Computed values

Compound	Space group	Functional	V/N [Å3/atom]	expt.
γ-CuI	F-43m	PET-OMAD-S (machine-learned potential)	26	volume = 27.74 Å³/atom (diffraction)
SrCa3S4	Pm-3m, no. 221	r2SCAN+rVV10	24	-
Li3MnH6	P21/c, no. 14	r²SCAN	8	-
SnGe4Se2Te3	Cm, no. 8	PBEsol	25	-
Al3BN4	Cm	PBE	9	-
rock-salt sodium bromide	Fm-3m, no. 225	PET-OMAD-S (machine-learned potential)	26	volume = 26.65 Å³/atom (305 K, diffraction)
LiCa2C3H	P4/mbm, no. 127	r²SCAN	12	volume = 12.48 Å³/atom (150 K, diffraction)
Li8S3O	Pm-3m, no. 221	LDA	13	-